Computed values

We ran r2SCAN shifted to the HSE06 gap on La3Gd5O12 (space group #24) and found that its onset of direct absorption at 1 per μm is 5.37 eV, its calculated onset above band gap is 0.22 eV, its onset of direct absorption at 10 per μm is 5.84 eV, its direct absorption at 589 nm is 0.00 per μm and its efficiency of an ideal solar cell 0.5 μm thick by direct absorption is 0.0 %. When K5AuI3Br (space group #8) is calculated with r²SCAN, the static dielectric constant is 5.3. When Ti6NbZn5 (space group #65) is calculated with r²SCAN, the largest spin moment within a sphere is 0.35 μB. We ran HSE06 on the (11-20) surface plane of GaBP2 (space group #156) (8.7 Å thin film) and found that its surface energy is 0.41 J/m². When rock-salt indium monoselenide (under uniaxial strain of +2% in the [001] direction) is calculated with r²SCAN, the density of states within about 0.2 eV of the Fermi level is 0.442 states/eV per atom, the mean Fermi velocity is 8.959 10⁵ m/s, the energy relative to the unstrained cell is 0.363 meV/atom and the uniaxial stress, positive in tension is 0.348 GPa. When Ti3Fe2Co (space group #123) is calculated with r²SCAN, the elastic constant (C11) is 249 GPa, the elastic constant (C12) is 67.4 GPa, the elastic constant (C13) is 74.4 GPa, the elastic constant (C33) is 282 GPa, the elastic constant (C44) is 80.0 GPa and the elastic constant (C66) is 79.5 GPa. When C40 niobium disilicide is calculated with HSE06, the calculated band gap is 0.00 eV. In the lab, NbSi2 (P6422) shows a band gap of 0 eV (a metal, no gap). When Ba4OI6 (space group P63mc) is calculated with r2SCAN shifted to the HSE06 gap with spin–orbit coupling, the onset of direct absorption at 1 per μm is 4.84 eV, the calculated onset above band gap is 0.16 eV, the onset of direct absorption at 10 per μm is 5.25 eV, the direct absorption at 589 nm is 0.00 per μm and the efficiency of an ideal solar cell 0.5 μm thick by direct absorption is 0.0 %. We ran r²SCAN on RbLiZn2O3 (space group #136) and found that its hole mass (in the ab plane) is 3.4 m_e and its hole mass (along c) is 5.2 m_e. When a Si_Al center (next to 8 Al, 1 Mo, 1 Ti and 2 W) in TiWMoAl9 (space group #42) (1-in-27 replacement) is calculated with PBEsol, the substitution energy is 0.36 eV. When electrons in FeTa2S6 (space group #8) is calculated with r2SCAN with spin–orbit coupling (remark: The undoped crystal's own electrons and holes change the coefficient by 10 μV/K or more up to 10¹⁸ per cm³ at 900 K, and the second set's often at heavier doping and lower temperature too. Those values hang on the gap, and on giving electrons and holes the same relaxation time. r2SCAN usually makes a gap too narrow), the Seebeck coefficient at 600 K (doping 1e+18 per cm³) is -820 μV/K, the Seebeck coefficient at 600 K (doping 1e+19 per cm³) is -622 μV/K, the Seebeck coefficient at 600 K (doping 1e+20 per cm³) is -424 μV/K and the Seebeck coefficient at 600 K (doping 1e+21 per cm³) is -231 μV/K. We ran r²SCAN on LaIrAs (space group #109) and found that its phonon energy below which half of the resistivity at 77 K lies is 8.9 meV. We ran r²SCAN on Co7NiGe16 (space group Fm-3m) and found that its shear modulus is 43 GPa and its Young's modulus is 118 GPa. When the Al(110) [Fm-3m]/AlInP2(112) [P-4m2] [zincblende (110)] interface is calculated with r2SCAN+rVV10 with HSE06 band edges (remark: this method failed a lab check: a barrier's change between two metals on one substrate), the electron barrier is 1.15 eV and the hole barrier is 1.03 eV. We ran r2SCAN+rVV10 on Cu2HgSnTeSe3 (space group #8) and found that its colour CIELAB (L*) is 62, its colour CIELAB (a*) is -1, its colour CIELAB (b*) is 2 and its colour CIELAB (C*) is 2. We ran r²SCAN on BaSn3O4 (space group #190) (remark: signs depend on the cell's orientation) and found that its ions' part of the Pockels coefficient (r11) is -2.47 pm/V. We ran r²SCAN on Hf3Pt2Si3 (space group #63) and found that its reflectance (450 nm) is 47 %, its reflectance (550 nm) is 47 %, its reflectance (633 nm) is 49 % and its reflectance (650 nm) is 49 %. When Zn3In4 (space group #191) is calculated with r²SCAN, the unscreened plasma energy of free electrons is 8.40 eV, the lowest plasmon is 11.17 eV, the plasmonic quality −ε1/ε2 at 633 nm is 1.8, the sunlight absorbed by an opaque piece is 13 %, the daylight through a 10 nm film is 12 % and the width of hyperbolic range is 0.00 eV. We ran r²SCAN on dicalcium silicate (space group #15) and found that its electron density of states mass is 0.53 m_e, its effective density of conduction states at 300 K is 9.5e+18 per cm³, its distance to the next conduction band is 1.31 eV, its hole mass is 4.2 m_e, its hole density of states mass is 7.6 m_e and its effective density of valence states at 300 K is 5.3e+20 per cm³. When TaAlRu4 (space group F-43m) is calculated with MACE-MPA-0 (machine-learned potential), the volume is 15.2 Å³ per atom. We ran r2SCAN+rVV10 on NaSn8Ge22MoTe32 (space group Cm) and found that its magnetic moment is 0.05 μB per atom. We ran TPSS on the (110) surface plane of CsKPdH2 (space group #107) (12.0 Å thin film) and found that its surface electron affinity is 1.43 eV. We ran r²SCAN on CrB-type vanadium monoboride (space group #63) (T/K = 300) (remark: metallic, and in good metals electrons carry most of the heat; the lattice part leaves out scattering by electrons, so may be too high) and found that its electronic thermal conductivity by Wiedemann Franz at 300 K is 73 W/(m K), its lattice thermal conductivity is 160 W/(m K), its isotopically pure lattice thermal conductivity is 160 W/(m K), its lattice thermal conductivity in 100 nm grains is 49 W/(m K), its lattice thermal diffusivity is 53 mm²/s, its isochoric heat capacity is 3.03 MJ/(m³ K) and its heat capacity weighted anharmonic linewidth percent of frequency is 0.22. We ran r²SCAN on Hg2AsP2Cl (space group C2/c) and found that its electrons per atom (filled shells, Cl 3p) is 5.7 and its band centre from the valence band top (filled shells, Cl 3p) is -2.06 eV. We ran r²SCAN on GdHg3 (space group #194) and found that its formation energy is -0.41 eV per atom. When Al2PSb (space group #8) is calculated with r2SCAN+D3(BJ), the volume is 24.3 Å³ per atom. When garnet Li3Nd3Te2O12 is calculated with r²SCAN (remark: 4f moments left out), the magnetic moment is 0.00 μB per atom. When LaPd4S2 (space group #136) is calculated with r²SCAN, the interband ε2 (0.5 eV) is 14, the interband ε2 (0.75 eV) is 10, the interband ε2 (1 eV) is 9.2, the interband ε2 (1.25 eV) is 13, the interband ε2 (1.5 eV) is 21 and the interband ε2 (2 eV) is 20. We ran r²SCAN on Sc3CoGa (space group Fmmm) and found that its magnetic moment is 0.00 μB per atom. We ran r²SCAN on BaCdPF (space group #129) and found that its density is 5.53 g/cm³, its energy above competing phases is -8 meV/atom and its cohesive energy is 3.89 eV/atom. We ran PBEsol on MnCu4Al5 (space group #123) and found that its density is 5.789 g/cm³, its mean distance to the nearest neighbour is 2.529 Å, its lattice constant a is 2.973 Å, its lattice constant c is 14.41 Å and its mean distance from the Cu site to its 8 nearest neighbours is 2.564 Å. We ran r2SCAN with HSE06 band edges on a C_Sb center in CaCuSb (space group #194) and found that its transition level above valence band (0/-1) is 0.01 eV and its transition level below conduction band (0/-1) is 0.29 eV.